First-principles data

With SevenNet-l3i5 (machine-learned potential), we obtain for CN3Ta2Zr2 (Imm2) a modulus of rigidity (Hill average) of 96.89 GPa, a modulus of elasticity (Hill average) of 252.7 GPa, a νH of 0.304, a longitudinal sound velocity vl (polycrystalline) of 5.809 km/s, a transverse wave speed cT in a polycrystalline solid of 3.083 km/s and a Debye temperature (elastic) of 445.8 K.
Calculations on the (110) surface of Ba3P2O (Pbam) (ending in Ba over Ba and P, from the bulk band edges) with DFT-HSE06 yield a valence band maximum below the vacuum level of 1.94 eV.
Calculations on BDy3O9W (P63) (T = 600 K) with DFT-r2SCAN yield a cubic force at classical thermal amplitudes (% of harmonic) of 20, a percent of heat-carrying phonon scattering due to four-phonon processes of 11 and a tunnelling contribution as a percentage of thermal conductivity of 37.
With DFT-r2SCAN, we obtain for Na2O4PRb (Pna21) a maximum electromechanical coupling coefficient k_t² of 2.2 %, a d33,max of 9.8 pC/N, a maximum longitudinal piezoelectric stress coefficient of 0.32 C m⁻², a maximum effective transverse piezoelectric coefficient e31,f of 0.50 C m⁻², a maximum piezoelectric voltage constant g33 of 158.5 mV m/N and a maximum energy harvesting figure of merit e31,f²/ε of 4.4 GPa.
Calculations on Ir5Ni (P-6m2) with PET-OMat-S (machine-learned potential) yield an elastic stiffness constant C44 of 76.07 GPa, a νH of 0.330, a longitudinal sound velocity vl (polycrystalline) of 4.832 km/s, a transverse wave speed cT in a polycrystalline solid of 2.434 km/s and a Debye temperature (elastic) of 336.8 K.
Calculations on ordered MgTe0.2Se0.8 (I-4m2) with r2SCAN+rVV10 yield an average partial charge on magnesium by Bader partitioning of 1.64 e, an average partial charge on tellurium by Bader partitioning of -1.60 e and an average partial charge on selenium by Bader partitioning of -1.65 e.
Calculations on Na2SnO3 (C2/c) with DFT-r2SCAN yield an electron effective mass me* along the b direction of 0.34 m_0, an electron effective mass along a of 0.34 m_0 and an effective electron mass along c* of 0.40 m_0.
With r2SCAN+rVV10, we obtain for LaRbTe4 (P4/nbm) a distance to the convex hull of 0.0 meV/atom, an atomisation energy per atom of 3.71 eV atom⁻¹, a calculated density of 5.46 g/cm^3 and a ΔHf (incl. SOC) of -1.190 eV atom⁻¹.
With phonons alone in r2SCAN, at 300 K, we obtain for H2SSc2 (P63/mmc) an electron mean free path λ at 300 K (r2SCAN) of 10.2 nm.
Calculations on KTlIn2Cl4 (P2/m) with r2SCAN+rVV10 yield a splitting of the top two valence bands of 0.96 eV.
With DFT-r2SCAN, we obtain for HfSiO4 (I41/amd) (-3% biaxial strain in the (001) plane) an a-axis lattice constant of 6.384 Å, a lattice parameter c of 6.100 Å, a calculated density of 7.228 g/cm^3, an avg. NN distance rNN of 1.685 Å, a shortest Hf–neighbor distance in the first coordination shell of 2.049 Å and a maximum distance from Hf to its first-shell neighbors of 2.296 Å. When HfSiO4 (zircon-type tetragonal, I41/amd) is measured, a = 6.572, c = 5.963 Å (earlier structure determination). When unstrained HfSiO4 (zircon type (hafnon), I41/amd) is measured, the density is 6.97 g/cm³ (synthetic).
Calculations on Li6O7Pu2 (P-1) with r2SCAN+U yield an absolute value of the spin moment μS at the Pu site (SOC included) of 3.31 Bohr magnetons.